{"compound": "cubic Co7Al", "space_group": "Fm-3m", "system": "uniaxially strained by -0.75% along [001]", "method": "PBEsol+DMFT", "γel [mJ/(mol K²)]": 82.80}
{"compound": "monoclinic Ba8PtN2", "space_group": "C2/m", "method": "r²SCAN+rVV10", "E_hull [meV per atom]": 60, "cohesive energy of the solid [eV per atom]": 3.53, "density of states at the Fermi energy [per eV per atom]": 0.46, "Sommerfeld parameter γ from the bare DOS at EF [mJ/(mol K²)]": 11.9, "D_calc [g/cm^3]": 3.98, "formation energy with SOC [eV per atom]": -0.469}
{"compound": "Pt2Al3 with Ag substituted for 2 of the 8 Pt atoms and Pb for 1 of the 12 Al atoms", "method": "r²SCAN", "remark": "it fails the test of stability", "volumetric change from elements to compound [%]": 2.07, "heat of formation (ΔH_form) [eV/atom]": -0.7172, "energy relative to competing phases [eV/atom]": 0.1331}
{"compound": "hexagonal Y3Rh2PtIn3", "space_group": "P-62m", "method": "r²SCAN", "E_hull [meV per atom]": 28, "cohesive energy of the solid [eV per atom]": 4.93, "density of states at the Fermi energy [per eV per atom]": 0.55, "Sommerfeld parameter γ from the bare DOS at EF [mJ/(mol K²)]": 11.61, "D_calc [g/cm^3]": 8.74, "formation energy with SOC [eV per atom]": -0.907}
{"compound": "monoclinic ordered TiSi0.5Ge0.5", "space_group": "P2/m", "method": "PBEsol+DMFT", "γel [mJ/(mol K²)]": 3.066}
{"compound": "triclinic CuNi4O5", "space_group": "P-1", "method": "a learned potential, quasi-harmonic to first order, at constant pressure, without any electrons' part, on a structure that the potential relaxed and DFT didn't", "constant-pressure heat capacity at 300 K from a machine-learning potential [J/(mol K)]": 206}
{"compound": "cubic TaNi2Sn", "space_group": "Fm-3m", "method": "PBEsol+DMFT", "γel [mJ/(mol K²)]": 4.200}
{"compound": "triclinic LaB2O4Cl", "space_group": "P-1", "method": "r²SCAN", "S_vib(50 K) [J/(mol K)]": 12.0, "S_vib(100 K) [J/(mol K)]": 42.4, "S_vib(200 K) [J/(mol K)]": 100.8, "S_vib(298 K) [J/(mol K)]": 147.2, "S_vib(600 K) [J/(mol K)]": 251.2, "S_vib(1000 K) [J/(mol K)]": 341.6}
{"compound": "tetragonal Sc2NiPt3Si4", "space_group": "P-4m2", "method": "r²SCAN", "E_hull [meV per atom]": 31, "cohesive energy of the solid [eV per atom]": 5.82, "density of states at the Fermi energy [per eV per atom]": 0.46, "Sommerfeld parameter γ from the bare DOS at EF [mJ/(mol K²)]": 10.8, "D_calc [g/cm^3]": 9.00, "formation energy with SOC [eV per atom]": -0.976}
{"compound": "monoclinic NaGaGe2O6", "space_group": "C2/c", "method": "r²SCAN", "heat capacity at constant volume (50 K) [J/(mol K)]": 25, "heat capacity at constant volume (100 K) [J/(mol K)]": 77, "heat capacity at constant volume (200 K) [J/(mol K)]": 147, "heat capacity at constant volume (298 K) [J/(mol K)]": 184, "heat capacity at constant volume (600 K) [J/(mol K)]": 227, "heat capacity at constant volume (1000 K) [J/(mol K)]": 241}
{"compound": "rhombohedral Y2CoZn16", "space_group": "R3m", "method": "r²SCAN", "E_hull [meV per atom]": 26, "cohesive energy of the solid [eV per atom]": 2.17, "density of states at the Fermi energy [per eV per atom]": 0.33, "Sommerfeld parameter γ from the bare DOS at EF [mJ/(mol K²)]": 14.8, "D_calc [g/cm^3]": 7.32}
{"compound": "cubic Ga4Si3P3N13", "space_group": "P-43n", "method": "first-order quasi-harmonic phonons in HSE06 (with r²SCAN's k-mesh correction)", "HSE06 direction-averaged linear CTE at 300 K [×10⁻⁶ K⁻¹]": 2.5, "linear expansion coefficient α averaged over 300–1000 K with the HSE06 hybrid functional [×10⁻⁶ K⁻¹]": 4.0, "mode-averaged Gruneisen parameter ⟨γ⟩ from HSE06 at T = 300 K": 0.66, "HSE06-calculated thermal pressure slope αV·KT at 300 K [MPa/K]": 1.41, "Reuss bound on the bulk modulus at 300 K calculated with the HSE06 hybrid functional [GPa]": 183.3, "specific heat at constant pressure at 300 K calculated with HSE06 [J/(mol K)]": 334}
{"compound": "CoPt", "system": "slab model of the (001) surface, ca. 7 Å thick, outermost platinum exchanged for nickel", "method": "PBEsol+DMFT", "γel [mJ/(mol K²)]": 100.34}
{"compound": "triclinic K2MgMo2O8·2H2O", "space_group": "P-1", "method": "r²SCAN", "S_vib(50 K) [J/(mol K)]": 34, "S_vib(100 K) [J/(mol K)]": 112, "S_vib(200 K) [J/(mol K)]": 255, "S_vib(298 K) [J/(mol K)]": 370, "S_vib(600 K) [J/(mol K)]": 619, "S_vib(1000 K) [J/(mol K)]": 828}
{"compound": "monoclinic CoCuAu2In2", "space_group": "C2/m", "method": "PBEsol+DMFT", "γel [mJ/(mol K²)]": 4.812}
{"compound": "trigonal Pt4Cu7Au", "space_group": "P-3m1", "method": "r²SCAN", "E_hull [meV per atom]": 54, "cohesive energy of the solid [eV per atom]": 4.55, "density of states at the Fermi energy [per eV per atom]": 0.35, "Sommerfeld parameter γ from the bare DOS at EF [mJ/(mol K²)]": 10.1, "D_calc [g/cm^3]": 14.56, "formation energy with SOC [eV per atom]": -0.101}
{"compound": "triclinic Mg4Ag2Zn2Ga", "space_group": "P-1", "method": "r²SCAN", "E_hull [meV per atom]": 112, "cohesive energy of the solid [eV per atom]": 2.12, "density of states at the Fermi energy [per eV per atom]": 0.23, "Sommerfeld parameter γ from the bare DOS at EF [mJ/(mol K²)]": 4.95, "D_calc [g/cm^3]": 5.24}
{"compound": "monoclinic Hf6Co5Rh", "space_group": "C2/m", "method": "r²SCAN", "E_hull [meV per atom]": 91, "cohesive energy of the solid [eV per atom]": 6.01, "density of states at the Fermi energy [per eV per atom]": 0.47, "Sommerfeld parameter γ from the bare DOS at EF [mJ/(mol K²)]": 13.2, "D_calc [g/cm^3]": 12.69, "formation energy with SOC [eV per atom]": -0.421}
{"compound": "Zr2NiGa8", "space_group": "P4/mmm", "method": "r²SCAN", "E_hull [meV per atom]": 34, "cohesive energy of the solid [eV per atom]": 3.97, "density of states at the Fermi energy [per eV per atom]": 0.30, "Sommerfeld parameter γ from the bare DOS at EF [mJ/(mol K²)]": 7.8, "D_calc [g/cm^3]": 7.34}
{"compound": "orthorhombic HoFeO3", "space_group": "Pnma", "method": "r²SCAN+U", "S_vib(50 K) [J/(mol K)]": 7.0, "S_vib(100 K) [J/(mol K)]": 25.0, "S_vib(200 K) [J/(mol K)]": 66.0, "S_vib(298 K) [J/(mol K)]": 101.5, "S_vib(600 K) [J/(mol K)]": 178.0, "S_vib(1000 K) [J/(mol K)]": 239.0}
{"compound": "orthorhombic CaPdGe", "space_group": "Pnma", "method": "r²SCAN", "E_hull [meV per atom]": 27, "cohesive energy of the solid [eV per atom]": 4.16, "density of states at the Fermi energy [per eV per atom]": 0.48, "Sommerfeld parameter γ from the bare DOS at EF [mJ/(mol K²)]": 3.42, "D_calc [g/cm^3]": 6.12}
{"compound": "RbB3N2H12", "space_group": "P21/c", "method": "r²SCAN", "heat capacity at constant volume (50 K) [J/(mol K)]": 41, "heat capacity at constant volume (100 K) [J/(mol K)]": 77, "heat capacity at constant volume (200 K) [J/(mol K)]": 121, "heat capacity at constant volume (298 K) [J/(mol K)]": 160, "heat capacity at constant volume (600 K) [J/(mol K)]": 265, "heat capacity at constant volume (1000 K) [J/(mol K)]": 340}
{"compound": "CuPtS4", "space_group": "C2/c", "method": "r²SCAN+rVV10", "E_hull [meV per atom]": 146, "cohesive energy of the solid [eV per atom]": 3.94, "density of states at the Fermi energy [per eV per atom]": 0.20, "Sommerfeld parameter γ from the bare DOS at EF [mJ/(mol K²)]": 2.82, "D_calc [g/cm^3]": 4.93, "formation energy with SOC [eV per atom]": -0.174}
{"compound": "CaY5S6", "space_group": "C2/m", "method": "r²SCAN", "E_hull [meV per atom]": 8, "cohesive energy of the solid [eV per atom]": 5.66, "density of states at the Fermi energy [per eV per atom]": 0.38, "Sommerfeld parameter γ from the bare DOS at EF [mJ/(mol K²)]": 10.7, "D_calc [g/cm^3]": 4.40}
{"compound": "cubic BiMg2O4", "space_group": "Fd-3m", "method": "r²SCAN, harmonic", "upper edge divided by lower edge of the lowest-frequency gap in the r2SCAN phonon spectrum (set to 1 without a gap)": 1.14, "r2SCAN ZPE [meV per atom]": 60.9, "vibrational entropy S_vib at 298 K (r2SCAN) [J/(mol K)]": 137.9}
{"compound": "monoclinic CoAgTe4", "space_group": "P2/m", "system": "at 1.5 GPa", "method": "PBEsol+DMFT", "γel [mJ/(mol K²)]": 7.488}
{"compound": "rhombohedral PdTe", "space_group": "R3m", "method": "r²SCAN", "E_hull [meV per atom]": 5, "cohesive energy of the solid [eV per atom]": 3.55, "density of states at the Fermi energy [per eV per atom]": 0.42, "Sommerfeld parameter γ from the bare DOS at EF [mJ/(mol K²)]": 1.98, "D_calc [g/cm^3]": 8.55, "formation energy with SOC [eV per atom]": -0.359, "lab value": "PdTe (P63/mmc): cohesive energy = 626 kJ/mol (heats of formation), Sommerfeld coefficient = 6.3 mJ/(mol K²) (below 10 K, from the heat capacity, on a polycrystal), formation enthalpy = -39 kJ/mol (298 K); PdTe (kotulskite, nickeline type, P63/mmc): density = 9.18 g/cm³"}
{"compound": "tetragonal La2RuPt3Si4", "space_group": "P-4m2", "method": "r²SCAN", "E_hull [meV per atom]": 0.0, "cohesive energy of the solid [eV per atom]": 6.14, "density of states at the Fermi energy [per eV per atom]": 0.32, "Sommerfeld parameter γ from the bare DOS at EF [mJ/(mol K²)]": 7.6, "D_calc [g/cm^3]": 9.94, "formation energy with SOC [eV per atom]": -1.149}
{"compound": "MgIn14Bi", "space_group": "Amm2", "method": "r²SCAN", "cohesive energy of the solid [eV per atom]": 2.35, "density of states at the Fermi energy [per eV per atom]": 0.41, "Sommerfeld parameter γ from the bare DOS at EF [mJ/(mol K²)]": 15.4, "D_calc [g/cm^3]": 7.22, "formation energy with SOC [eV per atom]": 0.001}
{"compound": "cubic FeCoGaSi", "space_group": "F-43m", "system": "(1 1 0) surface, 3.9 Å thin film", "method": "PBEsol+DMFT", "γel [mJ/(mol K²)]": 74.76}
{"compound": "orthorhombic MnFeGe", "space_group": "Pnma", "method": "r²SCAN", "E_hull [meV per atom]": 0.0, "cohesive energy of the solid [eV per atom]": 4.08, "density of states at the Fermi energy [per eV per atom]": 0.31, "Sommerfeld parameter γ from the bare DOS at EF [mJ/(mol K²)]": 2.19, "D_calc [g/cm^3]": 7.62}
{"compound": "WCo", "space_group": "P63/mmc", "method": "PBEsol+DMFT", "γel [mJ/(mol K²)]": 5.590}